Simulation summary

crystal	symmetry	case	functional	remark	enthalpy of formation [eV atom⁻¹]	experiment
Ta4W3Ge	#140	-	r2SCAN	-	-0.1	-
Nb2CN	#166	-	r2SCAN	-	-0.9	-
Fe2BeSi	#225	-	PBE	-	-0.4	-
Pt4Se7Te	#8	-	PET-MAD-S 1.6 (machine-learned potential)	doubtful: it includes the strain energy of another functional's geometry	-0.4	-
KYHf2O6	P4/mmm	-	SevenNet-0 (machine-learned potential)	-	-3.2	-
InCl	Pm-3m	-	HSEsol	-	-0.8	InCl (P213): formation enthalpy = -186 kJ/mol (298 K)
tetragonal Rb2TeI6	P4/mnc	-	r²SCAN+rVV10	-	-0.9	-
LiZnPS4 (lithium zinc thiophosphate)	#82	-	r²SCAN+rVV10	-	-0.8	-
Ca4BiO(BO3)3	Cm	-	r2SCAN	-	-2.9	-
V2InN	#194	-	r2SCAN	-	-0.7	-
NaMn2O3(OH)	P21/m	-	r²SCAN+U+rVV10	-	-1.9	-
MgCd2ZnSe4	#44	-	r2SCAN	-	-0.9	-
GeS2 (germanium disulfide)	#26	-	PBE	-	-0.3	GeS2 (P21/c): formation enthalpy = -125 kJ/mol (at 298 K, by fluorine bomb calorimetry)
MoNbAlC	#187	-	PBEsol	-	-0.4	-
BaPtPb3	#107	-	r2SCAN	-	-0.6	-
LaAuSn	#216	no spin	r2SCAN	-	-1.0	-
LuInGa2O6	#73	-	r2SCAN	-	-2.5	-
Ir2CuAl	#123	-	PET-OMAD-S (machine-learned potential)	-	-0.3	-
V3MnB2	#38	-	r2SCAN	-	-0.6	-
Ca6PtI10	P-1	-	r²SCAN+rVV10	-	-1.6	-
NiGaSi	#139	-	r2SCAN	-	-0.3	-
RbAgSe	Cmcm	-	r2SCAN	-	-0.8	-
Rb2WO4 (rubidium tungstate)	#70	-	r2SCAN	-	-2.4	-
PbNbS2	P63/mmc	-	r2SCAN	-	-1.0	-
ZrNiBe4	#187	-	PBEsol	-	-0.3	-
Al4Se3S	#156	-	PBE+D3(BJ)	-	-0.7	-
TiTcSb	#139	-	r2SCAN	-	-0.4	-
NaLuF4 (sodium lutetium fluoride)	#141	-	r2SCAN	-	-3.9	-
TlSbSe2	P-1	-	r²SCAN+rVV10	-	-0.4	-
RhBe2	#63	-	PBEsol	-	-0.6	-
Sr3Ca2SnS6	Cmcm	-	r2SCAN	-	-2.1	-
Ba3NiO4	#139	-	r²SCAN+U	-	-2.2	-